r2SCAN run on PdPtSe2 (palladium platinum selenide) [Pmmm] finished: shear modulus G = 20 GPa, elastic modulus = 55 GPa
r2SCAN run on HfIr6Al5 intermetallic [Immm] finished: shear modulus G = 115 GPa, elastic modulus = 297 GPa, negative ratio of transverse to axial strain = 0.30, volumetric mass density = 14.3 g/cm3, bulk modulus of elasticity = 242 GPa, universal anisotropy = 0.48
r2SCAN run on Zr2RuSi2 (zirconium ruthenium silicide) [C2/m] finished: shear modulus G = 98.2 GPa, elastic modulus = 247 GPa, negative ratio of transverse to axial strain = 0.26, volumetric mass density = 6.65 g/cm3, bulk modulus of elasticity = 169 GPa, universal anisotropy = 0.36
r2SCAN run on Li3InV2O8 (lithium indium vanadium oxide) [R3] finished: shear modulus G = 20 GPa, elastic modulus = 54 GPa
r2SCAN run on CaLaAu4 intermetallic [Imm2] finished: shear modulus G = 14.2 GPa, elastic modulus = 40.1 GPa, negative ratio of transverse to axial strain = 0.42, volumetric mass density = 11.5 g/cm3, bulk modulus of elasticity = 73.5 GPa, universal anisotropy = 4.3
r2SCAN run on Sc3Cu2Ga2 intermetallic [Immm] finished: shear modulus G = 50.4 GPa, elastic modulus = 128 GPa, negative ratio of transverse to axial strain = 0.27, volumetric mass density = 5.38 g/cm3, bulk modulus of elasticity = 88.7 GPa, universal anisotropy = 0.79
r2SCAN run on MgHf5N6 (magnesium hafnium nitride) [C2/m] finished: shear modulus G = 180 GPa, elastic modulus = 440 GPa
r2SCAN+rVV10 run on Ba2CaIn2P4 (barium calcium indium phosphide) [C2/m] finished: shear modulus G = 28.0 GPa, elastic modulus = 70.5 GPa, negative ratio of transverse to axial strain = 0.26, volumetric mass density = 4.60 g/cm3, bulk modulus of elasticity = 48.1 GPa, universal anisotropy = 0.34
r2SCAN run on Sc6Ru5 intermetallic [Immm] finished: shear modulus G = 37.1 GPa, elastic modulus = 101 GPa, negative ratio of transverse to axial strain = 0.36, volumetric mass density = 6.62 g/cm3, bulk modulus of elasticity = 122 GPa, universal anisotropy = 2.3
r2SCAN run on SrGeO3 [P-1] finished: shear modulus G = 34 GPa, elastic modulus = 88 GPa
r2SCAN run on Rb5NpO6 (rubidium neptunium oxide) [C2/m] finished: shear modulus G = 17.8 GPa, elastic modulus = 45.8 GPa, negative ratio of transverse to axial strain = 0.29, volumetric mass density = 5.14 g/cm3, bulk modulus of elasticity = 35.2 GPa, universal anisotropy = 1.2
r2SCAN+rVV10 run on ordered Cs0.5Rb0.5CuS [P21/m] finished: shear modulus G = 7.7 GPa, elastic modulus = 20.6 GPa, negative ratio of transverse to axial strain = 0.33, volumetric mass density = 3.68 g/cm3, bulk modulus of elasticity = 19.6 GPa, universal anisotropy = 1.7
r2SCAN+rVV10 run on Al(C4O4)(OH)·3H2O [P-1] finished: shear modulus G = 12.8 GPa, elastic modulus = 33.9 GPa, negative ratio of transverse to axial strain = 0.33, volumetric mass density = 1.93 g/cm3, bulk modulus of elasticity = 21.8 GPa, universal anisotropy = 5.1
r2SCAN run on Sc2Mg2IrIn6 [P4/mmm] finished: shear modulus G = 42.9 GPa, elastic modulus = 108 GPa, negative ratio of transverse to axial strain = 0.26, volumetric mass density = 7.08 g/cm3, bulk modulus of elasticity = 73.9 GPa, universal anisotropy = 0.18
r2SCAN run on Ca3Pd2Cu7 intermetallic [R-3m] finished: shear modulus G = 35.0 GPa, elastic modulus = 93.1 GPa, negative ratio of transverse to axial strain = 0.33, volumetric mass density = 6.61 g/cm3, bulk modulus of elasticity = 91.1 GPa, universal anisotropy = 0.09
r2SCAN run on WMoFeB2 (tungsten molybdenum iron boride) [Imm2] finished: shear modulus G = 193 GPa, elastic modulus = 477 GPa, negative ratio of transverse to axial strain = 0.24, volumetric mass density = 11.5 g/cm3, bulk modulus of elasticity = 300 GPa, universal anisotropy = 0.27
r2SCAN+rVV10 run on CdGeTe2 [P3m1] finished: shear modulus G = 17 GPa, elastic modulus = 45 GPa
r2SCAN+rVV10 run on K5Te3 [I4/m] finished: shear modulus G = 11.2 GPa, elastic modulus = 27.9 GPa, negative ratio of transverse to axial strain = 0.24, volumetric mass density = 3.24 g/cm3, bulk modulus of elasticity = 18.0 GPa, universal anisotropy = 0.10
r2SCAN run on Ba3Ca2Mg7 intermetallic [R-3m] finished: shear modulus G = 11.1 GPa, elastic modulus = 28.5 GPa, negative ratio of transverse to axial strain = 0.28, volumetric mass density = 2.60 g/cm3, bulk modulus of elasticity = 22.0 GPa, universal anisotropy = 0.22
r2SCAN run on Sr3Ga3Ge2SbO14 [P321] finished: shear modulus G = 46.7 GPa, elastic modulus = 122 GPa, negative ratio of transverse to axial strain = 0.31, volumetric mass density = 5.13 g/cm3, bulk modulus of elasticity = 106 GPa, universal anisotropy = 0.23
r2SCAN run on LuBiO3 (lutetium bismuth oxide) [C2/c] finished: shear modulus G = 47.2 GPa, elastic modulus = 118 GPa, negative ratio of transverse to axial strain = 0.25, volumetric mass density = 9.26 g/cm3, bulk modulus of elasticity = 73.7 GPa, universal anisotropy = 0.49
r2SCAN run on Sr3Pd2Pt7 intermetallic [R-3m] finished: shear modulus G = 60.0 GPa, elastic modulus = 158 GPa, negative ratio of transverse to axial strain = 0.32, volumetric mass density = 13.3 g/cm3, bulk modulus of elasticity = 143 GPa, universal anisotropy = 0.16
r2SCAN run on LaNbMoAl4 intermetallic [I-4m2] finished: shear modulus G = 75 GPa, elastic modulus = 185 GPa
r2SCAN run on Sr2MgZn3Ge4 [P-4m2] finished: shear modulus G = 39.3 GPa, elastic modulus = 97.2 GPa, negative ratio of transverse to axial strain = 0.24, volumetric mass density = 5.45 g/cm3, bulk modulus of elasticity = 61.3 GPa, universal anisotropy = 0.18
r2SCAN run on SrRh4Si3 (strontium rhodium silicide) [P4/mmm] finished: shear modulus G = 66 GPa, elastic modulus = 163 GPa
r2SCAN run on BaMgGa3 intermetallic [I-4m2] finished: shear modulus G = 34.6 GPa, elastic modulus = 83.5 GPa, negative ratio of transverse to axial strain = 0.21, volumetric mass density = 5.20 g/cm3, bulk modulus of elasticity = 47.2 GPa, universal anisotropy = 0.38
r2SCAN run on ScCo6Ge4Si2 [P6/mmm] finished: shear modulus G = 121 GPa, elastic modulus = 299 GPa, negative ratio of transverse to axial strain = 0.24, volumetric mass density = 7.66 g/cm3, bulk modulus of elasticity = 189 GPa, universal anisotropy = 0.24
r2SCAN run on Sr2LaGa11O20 (strontium lanthanum gallium oxide) [Cm] finished: shear modulus G = 52.9 GPa, elastic modulus = 138 GPa, negative ratio of transverse to axial strain = 0.30, volumetric mass density = 5.39 g/cm3, bulk modulus of elasticity = 113 GPa, universal anisotropy = 0.53
r2SCAN run on Y2MnPt3Ge4 (yttrium manganese platinum germanide) [P-4m2] finished: shear modulus G = 43.3 GPa, elastic modulus = 117 GPa, negative ratio of transverse to axial strain = 0.35, volumetric mass density = 10.1 g/cm3, bulk modulus of elasticity = 128 GPa, universal anisotropy = 0.46
r2SCAN+rVV10 run on 1T-TiSeS finished: shear modulus G = 27 GPa, elastic modulus = 65 GPa
r2SCAN run on type-V clathrate silicon [P63/mmc] finished: shear modulus G = 49.9 GPa, elastic modulus = 125 GPa, negative ratio of transverse to axial strain = 0.25, volumetric mass density = 2.00 g/cm3, bulk modulus of elasticity = 82.3 GPa, universal anisotropy = 0.00; vs measured: Si (Fd-3m): shear modulus 63.7 GPa (300 K), Young's modulus 160 GPa (roughly), Poisson's ratio 0.27 (298 K), density 2328 kg/m³ (300 K, n-type), bulk modulus 99.2 GPa
r2SCAN run on ScHf3N4 (scandium hafnium nitride) [Pm-3m] finished: shear modulus G = 184 GPa, elastic modulus = 449 GPa, negative ratio of transverse to axial strain = 0.22, volumetric mass density = 11.5 g/cm3, bulk modulus of elasticity = 268 GPa, universal anisotropy = 0.15